First-principles data

Compound; Space group; lab value; Method; Volume [Å³/atom]
HgF2; Fm-3m; volume = 14.17 Å³/atom (diffraction); PBEsol+D3(BJ); 14.0
Mn2CrC2; Pnma; -; GGA-PBE; 8.5
WSiC2; P-4m2; -; GGA-PBEsol; 11.6
Al2SrGe2; P-3m1; -; r²SCAN; 23.1